First-principles data

[GGA-PBEsol] TiAu6Pb (C2/m): density of states within about 0.2 eV of the Fermi level = 0.451 states/eV per atom
[r²SCAN] Zr3Ni3Sb4 (I-43d), at 300 K: frequency below which heat is carried in 100 nm grains (50%) = 66 cm-1, frequency below which heat is carried in 100 nm grains (90%) = 141 cm-1
[TM] La2Mn2CSi2 (C2/m) (remark: doubtful: it includes the strain energy of another functional's geometry): energy of formation = -0.56 eV/atom
[GGA-PBEsol] LaPd2As2 (I4/mmm): density of states within about 0.2 eV of the Fermi level = 0.322 states/eV per atom
[r2SCAN+rVV10] HfSeS (P3m1): computed layer band gap = 1.15 eV, computed layer least direct gap = 1.94 eV, computed layer band gap with spin-orbit coupling = 1.02 eV
[r2SCAN + spin-orbit coupling] Co5Ni6Pd (Cmmm): spin magnetisation = 1.28 T
[DD-RSH-CAM] Ag4Bi2O5 (Pnna): computed band gap by DD-RSH-CAM = 3.60 eV
[GGA-PBEsol] AgHg2GaS4 (I-42m): shear modulus (Hill average) = 18.31 GPa, Young's modulus (Hill average) = 50.24 GPa, elastic constant C11 = 81.06 GPa, elastic constant C12 = 59.02 GPa, elastic constant C13 = 58.09 GPa, elastic constant C33 = 77.15 GPa
[r2SCAN+rVV10 with HSE06 band edges] ordered LiBaSb0.5As0.5 (P-6m2), C_As, in the growth that favours it most: formation energy with Fermi level at valence band top (charge +3) = 3.03 eV, formation energy with Fermi level at valence band top (charge +2) = 2.62 eV, formation energy with Fermi level at valence band top (charge +1) = 2.99 eV, formation energy with Fermi level at valence band top (charge 0) = 2.99 eV, formation energy with Fermi level at valence band top (charge -1) = 3.81 eV
[r²SCAN] Sc6AlBi2 (P-62m): nearest neighbours (Sc–Al) = 2.80 Å, nearest neighbours (Sc–Bi) = 3.00 Å
[r²SCAN] Tl3Hf7TaSb4S24 (P312): share of the equilibrium shape on its main form of face = 64 %, flatness of the equilibrium shape = 4.75, elongation of the equilibrium shape = 1, formation energy of a 5 nm particle = -1.145 eV per atom
[r²SCAN] CaMg2Pd3 (P4/mmm), on the lattice of CaMg2Ag3: density of states within about 0.2 eV of the Fermi level = 0.389 states/eV per atom
[r2SCAN + spin-orbit coupling] LiMg2RuH7 (P6_3/mmc), mobile electrons: Seebeck coefficient at 900 K (doping 1e+18 per cm³) = -708 μV/K, Seebeck coefficient at 900 K (doping 1e+19 per cm³) = -509 μV/K, Seebeck coefficient at 900 K (doping 1e+20 per cm³) = -313 μV/K, Seebeck coefficient at 900 K (doping 1e+21 per cm³) = -136 μV/K
[r²SCAN] ordered ZnGe0.5Si0.5As2 (I-42m), at 600 K: cubic forces at classical thermal displacements percent of harmonic = 23, four phonon percent of heat carrying phonons scattering = 18, tunnelling percent of conductivity = 2
[r2SCAN+rVV10] As2Se3(010) covered by Al(111): shortest distance across = 2.54 Å, interface dipole = -0.43 eV
[r²SCAN] Na2GaBO4 (I-4), no spin: density = 3.74 g/cm³, cohesive energy = 5.02 eV/atom
[r²SCAN] Cu2SiSe3 (Cc), +3% biaxial strain in the (100) plane: longest distance from Se to its first shell of neighbours = 2.489 Å, strain normal to the (100) plane = -1.818 %
[HSE] PrPdP (P6_3/mmc), mobile electrons: Seebeck coefficient at 900 K (doping 1e+18 per cm³) = -19 μV/K, Seebeck coefficient at 900 K (doping 1e+19 per cm³) = -19 μV/K, Seebeck coefficient at 900 K (doping 1e+20 per cm³) = -20 μV/K, Seebeck coefficient at 900 K (doping 1e+21 per cm³) = -27 μV/K
[r2SCAN+SOC] β-MoGe2: volume = 15.0 Å³/atom; vs experiment: MoGe2 (Pnma): volume 15.65 Å³/atom (diffraction)
[r2SCAN0] CsTlIn2I4 (P2/m), neutral In vacancy (site 1 of 2), 32-atom cell (remark: doubtful: the k-mesh, or the interpolation on it, may be too coarse): computed widest gap near the Fermi level = 2.659 eV
[r2SCAN with HSE06 band edges] La3AgSiSe7 (P6_3), Mn_La (remark: further charges may be stable): unpaired electrons (charge +2) = 2, unpaired electrons (charge 0) = 4, unpaired electrons (charge -1) = 5
[r2SCAN+rVV10] hexagonal Si3N4(0001) covered by Au(111), coincidence cell 2 (remark: this method failed a lab check: work of separation): work of separation = 1.55 J/m²
[HSE] VO(PO4) (P4/n), Cl_O, site 2c at 0.25 0.25 0.75: transition level above valence band (+1/0) = 1.03 eV, transition level below conduction band (+1/0) = 2.07 eV, transition level above valence band (0/-1) = 1.99 eV, transition level below conduction band (0/-1) = 1.12 eV
[r²SCAN] Y2TiAl (Immm) (remark: the magnetic order is undecided): largest atomic moment = 0.69 μB, magnetisation = 0.09 T, size of the spin polarisation at Fermi level = 26 %
[r2SCAN + spin-orbit coupling] La2SiO5 (C2/c), mobile electrons: Seebeck coefficient at 600 K (doping 1e+18 per cm³) = -646 μV/K, Seebeck coefficient at 600 K (doping 1e+19 per cm³) = -448 μV/K, Seebeck coefficient at 600 K (doping 1e+20 per cm³) = -260 μV/K, Seebeck coefficient at 600 K (doping 1e+21 per cm³) = -110 μV/K
[GGA-PBEsol] CsGaTe2 (C2/c): lowest optical phonon at the zone centre (negative if imaginary) = 17.56 cm⁻¹, mean electronic relative permittivity = 6.002, long-wavelength refractive index (mean over directions) = 2.450
[r²SCAN] Sr3Al2N4 (Pnna): mean phonon frequency (Sr) = 134 cm-1, mean phonon frequency (Al) = 424 cm-1, mean phonon frequency (N) = 457 cm-1
[r²SCAN] NdTeF (P4/nmm): field gradient Vzz (Te) = -3.97 ×10²¹ V/m², field gradient's asymmetry (Te) = 0.00, field gradient Vzz (F) = -0.62 ×10²¹ V/m², field gradient's asymmetry (F) = 0.00
[r2SCAN+rVV10] PbTe (P6_3/mmc): bulk modulus = 43 GPa; vs experiment: PbTe (Fm-3m): bulk modulus 41.1 GPa (303 K)
[r²SCAN] ScMg8 (I4/mmm): mean Bader basin volume (Sc) = 19.2 Å³, mean Bader basin volume (Mg) = 23.2 Å³
[r2SCAN+rVV10] K2AtBr (R-3m): distance to the next valence band = 0.00 eV
[r2SCAN+rVV10] a-Si5Se95 (remark: a learned potential made the glass): harmonic heat capacity (100 K) = 0.230 J/(g K), harmonic heat capacity (150 K) = 0.270 J/(g K), harmonic heat capacity (200 K) = 0.290 J/(g K), harmonic heat capacity (250 K) = 0.302 J/(g K), harmonic heat capacity (300 K) = 0.309 J/(g K), harmonic heat capacity (400 K) = 0.316 J/(g K)